Calculated properties

r2SCAN+rVV10 gives La₄PS₃ (space group Pm3̄m) an unscreened intraband plasma energy of 4.86 eV, a lowest bulk plasmon energy of 1.91 eV, a width of the transparent region above the plasmon frequency of 0.00 eV, an absorptance averaged over the solar spectrum in the opaque limit of 48 %, a daylight transmission at 10 nm thickness of 76 % and an absorptive part ε2 of the interband dielectric function averaged from 800 to 2500 nm of 2.1.

HSE06 hybrid DFT predicts that LiAgMn2Br6 (space group R3) has a computed direct band gap of 4.16 eV.

r2SCAN meta-GGA predicts that Zr₂Ni₂Ga (space group P4/mbm) has a worst-axis resistivity scaling figure of merit ρ0 × λ of 26.8 ×10⁻¹⁶ Ω m².

r2SCAN meta-GGA gives KGa(SeO₄)₂ (space group C2/m) a vibrational free energy at 50 K of 72 meV atom⁻¹, a vibrational free energy at 100 K of 70 meV atom⁻¹, a vibrational free energy at 200 K of 59 meV atom⁻¹, a vibrational free energy at 298 K of 40 meV atom⁻¹, a vibrational free energy at 600 K of -51 meV atom⁻¹ and a vibrational free energy at 1000 K of -226 meV atom⁻¹.

r2SCAN+rVV10 gives TlGeS₂ (space group Pnma) a shear modulus of 12.0 GPa, a Young's modulus of elasticity of 30.7 GPa, a Poisson ratio (ν) of 0.29, a D_calc of 5.58 g/cm^3, a bulk modulus B of 22.8 GPa and a universal elastic anisotropy index of 1.5.

r2SCAN+rVV10 gives CsLaSnSe₃ (space group P2₁/m) an average Bader volume per Cs atom of 39.3 Å3, an average Bader volume per La atom of 22.2 Å3, an average Bader volume per Sn atom of 25.9 Å3 and an average Bader volume per Se atom of 40.9 Å3.

r2SCAN meta-GGA gives LaSiO3F (space group P-62c) a mean atomic volume of 13.1 Å³ per atom. As measured, LaSiO3F (P-62c) has a volume of 13.15 Å³/atom (diffraction).

r2SCAN+rVV10 predicts that La₈GeSb₃Te₄ (space group R3̄m) has a R at λ = 450 nm of 32 %, a R at λ = 550 nm of 33 %, a R at λ = 633 nm of 29 % and a R at λ = 650 nm of 28 %.

optB88-vdW predicts that TaMo₃W₂Al₂ (space group I4mm) has a computed VBM–CBM gap of 0.00 eV.

r2SCAN meta-GGA gives CaBiPuO6 (space group P-31c) a 300 K effective density of valence-band states NV of 4.8e+20 per cm³, an energy separation to the next valence band of the same spin of 0.00 eV and a magnitude of the VBM offset between spin channels of 0.05 eV.

HSE06 hybrid DFT gives ScBiS3 (space group P-1) (P-1 order with 75% unlike pairs) a computed VBM–CBM gap of 2.31 eV.

r2SCANh predicts that Ga₃AlAs₃Sb (space group R3m) has a computed VBM–CBM gap of 0.79 eV.

HSE06 hybrid DFT gives Li₃NbO₈ (space group I4̄2m) an electron effective mass m* of 2.22 m0.

r2SCAN meta-GGA predicts that Ba₂NiAsN (space group P4/mmm) has a CIELAB lightness L* of 71, a CIELAB a* (+ red, − green) of -2, a colour coordinate b* of 13 and a chroma C* of 13.

r2SCAN meta-GGA gives VIrGe (space group F4̄3m) (temp. 600 K) a Λ_median of heat-carrying phonons of 46 nm, a median vg (heat carriers) of 2.5 km s⁻¹ and a median relaxation time of heat-carrying phonons of 17 ps.

r2SCAN meta-GGA predicts that TiP-type HfAs (+1% (0001) biaxial strain) has a computed VBM–CBM gap of 0.00 eV.

r2SCAN meta-GGA predicts that Y₅Si₂Sb (space group I4/mcm) has a first-neighbor distance r(Y–Si) of 2.89 Å and a first-neighbor distance r(Y–Sb) of 3.29 Å.

r2SCAN meta-GGA predicts that C₂HO₂Br₃ (space group C2/c) has an Eg (r2SCAN, no SOC) of 3.77 eV.

r2SCAN+rVV10 gives Fm-3m Pt(100) on F-43m CdSe(100) a shortest interfacial contact distance of 2.44 Å and an interface dipole Δ of -0.405 eV.

r2SCAN meta-GGA gives RhIrPd₂ (space group R3m) an imaginary part of the interband dielectric function at 3 eV of 18 and an imaginary part of the interband dielectric function at 5 eV of 4.6.

r2SCAN+rVV10 predicts that Y₂In₃NpTe₆ (space group C2/m) has an energy of cohesion of 4.11 eV atom⁻¹, a D_calc of 6.24 g/cm^3 and a formation enthalpy with spin-orbit coupling of -1.040 eV atom⁻¹.

r2SCAN+rVV10 gives C₆H₆N₂O₅ (space group P1̄) an average Bader volume per C atom of 7.8 Å3, an average Bader volume per H atom of 2.8 Å3, an average Bader volume per O atom of 16.3 Å3 and an average Bader volume per N atom of 13.2 Å3.

r2SCAN+rVV10 predicts that Y₄CBiSb (space group Cmcm) has an occupied Bi 6p band centre relative to EF of -3.23 eV, an occupation n_5s per Sb atom of 1.5, an occupied Sb 5s band centre relative to EF of -10.05 eV, an occupation n_5p per Sb atom of 3.9 and an occupied Sb 5p band centre relative to EF of -3.29 eV.

r2SCAN + SOC predicts that NaLaTe₂O₈ (space group I4̄) has a spin-splitting energy ΔE (VB) of 16 meV and a spin-splitting energy ΔE (CB) of 0.00 meV.

r2SCAN + SOC gives electrons as charge carriers in KBrF₄ (space group I4/mcm) a maximum power factor per unit relaxation time (PF/τ) at 300 K of 4.4 ×10¹⁰ W/(m K² s), a maximum power factor per unit relaxation time (PF/τ) at 600 K of 9.7 ×10¹⁰ W/(m K² s) and a maximum power factor per unit relaxation time (PF/τ) at 900 K of 12 ×10¹⁰ W/(m K² s).

r2SCAN+rVV10 gives RbCaHgCl₅ (space group C2/c) a mean atomic volume of 30.6 Å³ per atom.

r2SCAN meta-GGA gives ZnP (space group P1̄) a mean atomic volume of 18.2 Å³ per atom.

r2SCAN meta-GGA predicts that Ba₃Ag₂In₄ (space group C2/m) has a CIELAB lightness L* of 78, a CIELAB a* (+ red, − green) of 1, a colour coordinate b* of 4 and a chroma C* of 4.

r2SCAN+rVV10 predicts that MgPdF₆ (011̄2) deposited on tetragonal ZrO₂ (001) has an ideal work of separation (W_sep) of 0.96 J m-2, a shortest interfacial contact distance of 2.03 Å and an interface dipole Δ of 0.44 eV.

r2SCAN with HSE06 band edges predicts that H in an interstitial position in Cs₂LiAl₃F₁₂ (space group R3̄m) (at the chemical potential limit most favorable to the defect) has a defect formation energy at the valence band maximum (q = +1) of -3.58 eV, a defect formation energy at the valence band maximum (q = 0) of 3.65 eV and a defect formation energy at the valence band maximum (q = -1) of 9.80 eV.

r2SCAN meta-GGA predicts that Sc3InN4 (space group I4/mmm) (at 1.5 GPa) (remark: without LO-TO splitting) has a highest Γ-point phonon frequency of 536 1/cm.

r2SCAN+rVV10 gives Cd₂Br₃F (space group C2/m) (temp. 300 K) a median speed of heat-carrying phonons along the highest-κ direction of 1.4 km s⁻¹ and a median phonon scattering time for heat-carrying modes in the direction of best heat conduction of 5.9 ps.